Calculated properties

r²SCAN run on Ta4OsIr2Pd (P4/mmm) finished: heat of formation = -0.46 eV/atom
PBEsol+D3(BJ) run on Na2Au (I4/mcm) finished: V/N = 22.7 A^3/atom; vs experiment: volume = 25.31 Å³/atom (diffraction)
r²SCAN run on NiPI7 (P63) finished: maximum on-site magnetic moment = 1.43 μB, magnetisation μ0M = 0.06 T, energy of the lowest non-ferromagnetic order relative to the ferromagnetic state = 0.0 meV per magnetic atom
GW (G₀W₀@PBE) run on w-AlN, +0.5% biaxial strain parallel to (0001) finished: theoretical direct band gap = 5.660 eV; vs experiment: unstrained AlN (adamantine, P63mc): band gap = 6.2 eV (300 K)
r2SCAN+U run on Li2NiF4 (Pbam) finished: V/N = 9.8 A^3/atom
r²SCAN run on K2Cu(CO3)2 (Fdd2) finished: ρ = 2.82 g/cm^3, formation energy ΔEcp relative to the most competing phases = -45 meV per atom, cohesive energy per atom = 5.06 eV/atom; vs experiment: density = 2.79 g/cm³ (single crystal)
LDA (VWN) run on B1 YS finished: mean density of states in a window of roughly ±0.2 eV centred on EF = 0.439 states/eV per atom, Fermi-surface average of vF = 9.017 10⁵ m/s
r²SCAN run on chalcopyrite BeCN2 (I-42d) finished: ρ = 3.34 g/cm^3, formation energy ΔEcp relative to the most competing phases = 130 meV per atom, cohesive energy per atom = 5.71 eV/atom
PBE run on Fe3Co4Be (Im-3m) finished: ρ = 7.86 g/cm^3, formation energy ΔEcp relative to the most competing phases = 28 meV per atom, cohesive energy per atom = 4.91 eV/atom, DOS at the Fermi level = 0.33 per eV per atom
PBE run on K2NaFeF6 double perovskite finished: theoretical lowest direct bandgap = 1.63 eV
MS2 run on β-LiPb (Pm-3m), neutral Li vacancy, 32-atom cell finished: mean density of states in a window of roughly ±0.4 eV centred on EF = 0.353 states/eV per atom
r²SCAN run on KNa2Li(SO4)2 (C2/c) finished: ρ = 2.81 g/cm^3, formation energy ΔEcp relative to the most competing phases = 24 meV per atom, cohesive energy per atom = 4.36 eV/atom
PBE run on Li6ZnCl8 (Fm-3m), neutral Cu interstitial, 30-atom cell finished: theoretical ε(lowest unoccupied) − ε(highest occupied) = 0.000 eV
r2SCAN+rVV10 run on Rb2CdCr2O8·2H2O (P-1) finished: magnetic moment per atom = 0.00 μB/atom
PBEsol run on Al3N2Sb (P3m1) finished: ρ × λ parallel to the c axis = 143.2 10⁻¹⁶ Ω m²
PBEsol, at 300 K with vibrations run on Y2Hg3Pb3 (Pmmm) finished: V(300 K) from PBEsol including phonons = 25.29 A^3/atom
r2SCAN+D4 run on LiAu2PS4 (I222) finished: ρ = 4.88 g/cm^3
PBEsol run on CsCl-type RuSi finished: highest zone-center phonon frequency of the computed cell = 326.7 cm^-1, Poisson's ratio (Hill) = 0.311, longitudinal sound speed in the polycrystalline material = 7.088 km s⁻¹, polycrystalline transverse sound velocity = 3.708 km s⁻¹, Debye temperature (elastic) = 534.6 K
r2SCAN+rVV10 run on RbPbBr3 (P4/mbm) finished: effective mass of electrons = 0.25 m_e
PET-MAD-S 1.6+D3(BJ) (machine-learned potential) run on GaAl2BN4 (I-42m), +1.6% biaxial strain parallel to (100) finished: V/N = 9.4 A^3/atom
r²SCAN run on Li5Si (P6/mmm) finished: heat of formation = -0.17 eV/atom
r2SCAN+rVV10 run on Na2V2OS2 (I4/mmm) finished: maximum on-site magnetic moment = 1.92 μB, magnetisation μ0M = 0.00 T, energy of the lowest non-ferromagnetic order relative to the ferromagnetic state = -390 meV per magnetic atom
PBE run on Ca2Sb (I4/mmm) finished: magnetic moment per atom = 0.00 μB/atom
r²SCAN run on Cu2CoRhO4 (P2/m) finished: magnetic moment per atom = 0.00 μB/atom
PET-OMAD-S+D3(BJ) (machine-learned potential) run on Bi2SSeTe (R3m), free-standing 2D crystal, 3-layer slab finished: cleavage energy Ecl = 0.65 J m-2
LDA run on CdF2, free-standing 2D crystal, bilayer, 180° twist, F on top of Cd (remark: doubtful) finished: ionization potential (IP) = 8.82 eV
GFN1-xTB (tight binding) run on zinc-blende AlP (F-43m), +2.25% shear strain between [001] and [110] finished: ΔE vs. the undeformed cell = 1.638 meV per atom, σ_shear = 1.095 GPa
PBE run on FeRu3Sn2 (P-3m1) finished: ρ = 10.52 g/cm^3, formation energy ΔEcp relative to the most competing phases = 82 meV per atom, cohesive energy per atom = 5.26 eV/atom, DOS at the Fermi level = 0.29 per eV per atom
r²SCAN run on Ti2CS (P63/mmc) finished: heat of formation = -1.43 eV/atom
r²SCAN run on Li4La3Cu (P4/mmm) finished: heat of formation = 0.08 eV/atom
r2SCAN+rVV10 run on ordered Zr0.5Ti0.5S3 (Pm) finished: theoretical energy gap = 0.87 eV
r²SCAN run on LuTa3B8 (P6/mmm) finished: magnetic moment per atom = 0.00 μB/atom